Simulation summary

NaMnPdO4 (Imma); r²SCAN+U; volume: 11.9 A^3/atom
orthorhombic ScHfAu₄Si₂ (Amm2); HSE06; volume: 17.5 A^3/atom
tetragonal PtCu₂ (I4₁/amd); r2SCAN; volume: 12.8 A^3/atom
monoclinic Cs₂AcScSe₄ (P2/m); r²SCAN+rVV10; volume: 33.6 A^3/atom
NdCrMnB6 (Imm2); r2SCAN; volume: 9.4 A^3/atom
Nb2SiP (P4mm); rVV10; volume: 16.2 A^3/atom
A15 Fe (Pm-3n), +1.2% biaxial strain in the (001) plane; MACE-MPA-0 (machine-learned potential); volume: 11.9 A^3/atom [experiment: unstrained Fe (Im-3m): volume 11.84 Å³/atom (diffraction)]
trigonal GeSi₅ (P3m1), uniaxial strain ∥ [112̄0]: -2.4%; Tersoff (force field); volume: 20.2 A^3/atom
RbMnVI6 (C2); r²SCAN+U+rVV10; volume: 41.1 A^3/atom
Bi (Pnma), started as Pnma; PBEsol; volume: 33.2 A^3/atom [experiment: Bi (R-3m): volume 35.07 Å³/atom (78 K, diffraction)]
tetragonal Y₂Ni₃PdGa₄ (P4̄m2); r2SCAN; volume: 16.5 A^3/atom
rucklidgeite (PbBi₂Te₄) (R3̄m); rVV10; volume: 36.1 A^3/atom
LaNiSiN (P4/nmm); r²SCAN+rVV10; volume: 15.1 A^3/atom
SbB3P2As2 (P3m1); r2SCAN; volume: 15.9 A^3/atom
orthorhombic ordered In₀.₂₅Al₀.₇₅P₀.₅As₀.₅ (Amm2); PET-MAD-S 1.6 (machine-learned potential); volume: 23.0 A^3/atom
cubic Cu₇Tl (Fm3̄m); LDA; volume: 12.4 A^3/atom